DFT results

[HSE06] RbInVBr6 (P-31c): calculated VBM–CBM gap = 2.62 eV
[r2SCAN+rVV10 with HSE06 band edges] W5Si3(110) contact on SnSe2(0001) (remark: this method failed a lab check: a barrier's change between two metals on one substrate): electron barrier height = 0.41 eV, hole barrier height = 0.86 eV
[r2SCAN+rVV10] RbLiHgBr4 (P21/m): energy separation ΔE to the next valence band = 0.00 eV
[r2SCAN] Fe6GeSb3 (Cmcm): maximum local magnetic moment = 2.93 μ_B, μ_0M_s = 1.13 T, abs(P(EF)) = 35 %, FM stabilisation energy against the most favourable competing order = 7 meV per magnetic atom
[r2SCAN+D4] Ga4BAs5 (I-4m2), -2% uniaxial strain along [100]: volume = 20.3 Å3/atom
[r2SCAN+U and PBEsol+U] FeCr2S4 (C2/m): static εr = 16.1; vs measured: FeCr2S4 (Fd-3m): static permittivity = 21.4 (powder, 5 K, kHz dielectric spectroscopy)
[r2SCAN] ZnPtO3 (R-3), at 600 K: median MFP of heat-carrying phonons = 23 nm, median phonon group velocity (heat-carrying modes) = 2.8 km s⁻¹, median lifetime of heat-carrying phonons = 7.2 ps
[r2SCAN+rVV10] amorphous Ge0.33Te0.16Se0.51 (remark: a learned potential made the glass; its conductivities tend to be high): 300 K min. thermal conductivity (Cahill-Pohl) = 0.27 W/(m·K), Cahill minimum lattice thermal conductivity κ_min at high temperature = 0.27 W/(m·K), vL = 2.28 km s⁻¹, transverse speed of sound = 1.25 km s⁻¹
[r2SCAN+U shifted to the HSE06 gap] KTl2VF6 (P21/c): refractive index for 589 nm light polarised parallel to the b-axis = 1.67, refractive index n at 20° from [100] (λ = 589 nm) = 1.67, refractive index (589 nm, 55° from c) = 1.68
[r2SCAN] AgAl2 (P-3m1): bare plasma frequency ωpl = 7.97 eV, root-mean-square Fermi velocity = 12.7 ×10⁵ m/s, product of resistivity and mean free path = 10.3 ×10⁻¹⁶ Ω m², ωp,min = 6.76 eV, largest intraband plasma frequency = 8.52 eV, resistivity × MFP along the best axis = 9.43 ×10⁻¹⁶ Ω m²
[r2SCAN] Tutton salt Tl2Mg(SeO4)2·6H2O: electron effective mass mn* (density of states) = 1.3 m_0, Nc at 300 K = 3.5e+19 cm^-3, ΔE to next CB = 0.00 eV, effective mass of a hole (m*h) = 4.6 m_0, density of states effective mass of holes = 6.1 m_0, Nv at 300 K = 3.7e+20 cm^-3
[r2SCAN] Pt2InSb (P-6m2): net magnetization = 0.00 μB/atom
[PBEsol] orthorhombic ZnSiN2 (Pna21), +1% biaxial strain in the (001) plane: lowest Γ-point phonon frequency excluding acoustic modes (imaginary reported as negative) = 139.4 cm⁻¹, one-third of the trace of the high-frequency dielectric tensor = 5.224, isotropically averaged refractive index n(λ → ∞) = 2.286; vs measured: ZnSiN2 (Pna21): refractive index = 2.179 (film, at 676.4 nm, in the basal plane, TE min guided mode, assumed to be n_x)
[r2SCAN] (100) Gd3Co2Ge4 surface (C2/m), terminated by a half layer of Gd, with Ge beneath: magnetic moment within the atomic spheres of the uppermost Gd atoms = 7.19 μ_B, magnetic moment within the atomic spheres of the uppermost Co atoms = 1.11 μ_B
[r2SCAN] Na2Mn2S3 (C2/c): electron effective mass mn* (density of states) = 4.7 m_0, Nc at 300 K = 2.5e+20 cm^-3, ΔE to next CB (same spin) = 0.00 eV, effective mass of a hole (m*h) = 3.7 m_0, density of states effective mass of holes = 4.1 m_0, Nv at 300 K = 2.1e+20 cm^-3
[r2SCAN+rVV10] C10H6Cd2Cl4CuN4O4 (C2/c): occupation n_2p per O atom = 4.7, DOS-weighted average of E − E_VBM over occupied O 2p states = -3.99 eV, occupation n_2p per N atom = 3.2, DOS-weighted average of E − E_VBM over occupied N 2p states = -5.30 eV, occupation n_1s per H atom = 0.6, DOS-weighted average of E − E_VBM over occupied H 1s states = -6.59 eV